First-principles data

compound; space group; system; theory; remark; calculated Eg [eV]; lab value
Sr3VBiO8; R3m; -; HISS; -; 4.53; -
MoWNbTa; P4mm; -; optB88-vdW; -; 0.00; -
MgCaSrPAs; Cmc21; under biaxial strain of +3.6% in the (100) plane; HSE; -; 1.86; -
CoMgF5; P21/c; -; r²SCAN+U; -; 2.43; -
CaBaGe4Se10; P1; -; HSE; -; 1.15; -
Ga2Te2Se; I41md; -; LC-ωPBE; -; 6.15; Ga2Te2Se (defect zincblende with ordered vacancy planes, F-43m): band gap 1.22 eV (optical transmission and reflectance)
Sr4PBiS; I4mm; -; HSE; -; 1.05; -
PbSn2GeSe2Te2; Pm; under biaxial strain of -0.8% in the (001) plane; DFT-LDA; -; 0.00; -
3R-CuYO2; -; -; GW (G0W0@PBEsol); -; 4.00; CuYO2 (phase not stated): optical gap 3.5 eV
PbHgSTe; R3m; at 0.5 GPa; HSE; -; 0.00; -
AuNi4Sc; F-43m; -; HSE; -; 0.00; -
Si3GeC6; Cm; under biaxial strain of +1.5% in the (100) plane, other dimensions fixed; DFT-LDA; -; 0.70; -
Pb4Sr2O4BrCl3; P1; -; r²SCAN+rVV10; -; 2.73; -
Pt2SnS2Se4; P3m1; -; HSE; doubtful; 0.24; -
LaAu2ZnGa; I-4m2; -; HSE12s; -; 0.00; -
scheelite lithium yttrium tetrafluoride; -; structure from r2SCAN relaxation; r²SCANh; -; 9.98; optical gap 10.5 eV (host band transition energy)